Simulation summary

Calculations on Br_Se in CuP2Se [Pbca] with r²SCAN+rVV10 with HSE06 band edges (remark: further charges may be stable) yield an unpaired electron count at charge 0 of 1 and an unpaired electron count at charge -1 of 0.00.
Calculations on Li2HfBr6 [P-31c] with r²SCAN+rVV10 yield an in-plane electron effective mass m*ab of 2.3 m0 and a c-axis electron effective mass of 15 m0.
With HSE, we obtain for interstitial C (C(i)) in O0.5714In0.1429Ga0.1429Zn0.1429 glass (site-averaged) (remark: this method failed its lab check; a learned potential made the glass; often metastable; the carrier often lies away from the defect) a (0/2-) charge transition level above the VBM of 3.55 eV and a (0/2-) charge transition level below the CBM of -0.85 eV.
With HSE06 + spin-orbit coupling, we obtain for electrons in the conduction band of InGa3O6 [Cm] a largest ratio of power factor to scattering time at 300 K of 2.1 ×10¹⁰ W/(m K² s), a largest ratio of power factor to scattering time at 600 K of 5.9 ×10¹⁰ W/(m K² s) and a largest ratio of power factor to scattering time at 900 K of 11 ×10¹⁰ W/(m K² s).
With r²SCAN, we obtain for Ba3Nb32VO56 [P1] a theoretical density of 6.25 g cm⁻³ and an E_coh of 6.81 eV per atom.
Calculations on Rb2TeO2F4 [I4/m] (-0.8% uniaxial strain along [001]) with LDA yield a calculated smallest direct gap of 3.346 eV.
With r²SCAN+D3(BJ)-ATM, we obtain for Pt2AgGa [Fmmm] a cell volume per atom of 15.2 Å³ per atom.
Calculations on Na on Ba's site in orthorhombic BaF2 [Pnma] with r²SCAN with HSE06 band edges (remark: further charges may be stable) yield an unpaired electron count at charge 0 of 1 and an unpaired electron count at charge -1 of 0.00.
Experimentally, CsAgCdS2 (alloy, I4/mmm) has a band gap of 2.42 eV (diffuse reflectance). With LDA, we obtain for CsAgCdS2 [P2/c] a calculated band gap Eg of 1.75 eV.
Calculations on Si_Al in delafossite copper aluminum oxide [R-3m] with DD-RSH-CAM yield a (1+/0) charge transition level above the VBM of 4.22 eV, a (1+/0) charge transition level below the CBM of 0.12 eV, a (0/1-) charge transition level above the VBM of 4.31 eV and a (0/1-) charge transition level below the CBM of 0.03 eV.
Calculations on the V_O–V_Si center in quartz (silica) [P3_221] with HSE yield a complex binding energy (positive if bound) for V_O⁰ + V_Si⁰ → (V_O-V_Si)⁰ of 4.97 eV and a complex binding energy (positive if bound) for V_O⁰ + V_Si¹⁻ → (V_O-V_Si)¹⁻ of 5.50 eV.
With r²SCAN, we obtain for Sb on Ge's site next to a vacancy of Ge in diamond-cubic Ge [Fd-3m] a (1-/2-) charge transition level above the VBM of 0.23 eV and a (2-/3-) charge transition level above the VBM of 0.43 eV.
With r²SCAN+rVV10, we obtain for the (110) surface of Ag2HgSnSeS3 [Cm] (terminated by a half-occupied layer of Hg over Se and, on the other side, terminated by a half-occupied layer of Hg over S) an averaged surface energy E_surf of 0.42 J/m2 and an average of the principal surface stresses (mean of both faces, tension positive) of 0.2 N/m.
With PET-OMAD-S (machine-learned potential), we obtain for InWN3 [Pmc2_1] (+1% biaxial strain in the (001) plane) a cell volume per atom of 12.6 Å³ per atom.
With r²SCAN+rVV10, we obtain for K3Fe2Se4 [Pnma] an average Bader volume per K atom of 21.5 Å³, an average Bader volume per Fe atom of 13.3 Å³ and an average Bader volume per Se atom of 38.9 Å³.
Calculations on SrMg5Sn2 [Immm] with r²SCAN yield a Sr 4d PDOS at EF (states/eV/Sr atom) of 0.37, a Sn 5s PDOS at EF (states/eV/Sn atom) of 0.037 and a Sn 5p PDOS at EF (states/eV/Sn atom) of 0.31.
With r²SCAN+rVV10, we obtain for the AgI(100) (F-43m)/CdTe(100) (F-43m) heterojunction, lattice match 2 (remark: not checked against measurements) a VBM of AgI relative to CdTe of 0.30 eV and a CBM of AgI relative to CdTe of 0.92 eV.
Calculations on Fe2CoAl2Ga2 [Cmm2] (2 + 2 superlattice) with r²SCAN yield a cell volume per atom of 12.8 Å³ per atom.
Calculations on RaMn(CO3)F2 [P6_3/m] with r²SCAN+U yield a Vzz(F) of 3.27 ×10²¹ V/m² and a F-site field-gradient asymmetry parameter of 0.00.
With HSE, we obtain for Fe2Ti3Nb(PO4)6 [P1] a calculated band gap Eg of 1.48 eV.
With r²SCAN, we obtain for Yb2Pd3AuSi4 [P-4m2] a spectral position of the reflectivity minimum of 400 nm and a reflectance at the local minimum of the reflection spectrum of 32 %.
Calculations on carbon [R-3m] (+3.6% shear strain between [1-100] and [0001]) with vdW-DF3-opt1 (remark: doubtful) yield a lowest optical-branch frequency at the BZ center (negative for an imaginary mode) of 30.52 cm-1.
Calculations on La7Ru2Sn2 [Imm2] with r²SCAN yield a La 5d PDOS at EF (states/eV/La atom) of 0.97, a La 4f PDOS at EF (states/eV/La atom) of 0.093, a Ru 4d PDOS at EF (states/eV/Ru atom) of 0.31, a Sn 5s PDOS at EF (states/eV/Sn atom) of 0.016 and a Sn 5p PDOS at EF (states/eV/Sn atom) of 0.30.
With GGA-PBEsol, we obtain for WMo2Ge2Si4 [C2/m] a DOS within ~0.2 eV of EF of 0.112 states/eV per atom.